Calculated properties

1. manganese dioxide (MnO2) [#61]: r2SCAN+U fully quasiharmonic direction-averaged coefficient of linear thermal expansion at 300 K (r²SCAN+U) 5.1 10⁻⁶/K, fraction of the positive contribution to thermal expansion canceled by modes with negative Grüneisen parameters at 300 K (r2SCAN+U) 1 % [expt.: MnO2 (P42/mnm): linear thermal expansion coefficient 8.53 10⁻⁶/K (powder, 298 to 673 K, high-temperature in situ X-ray diffraction in air)]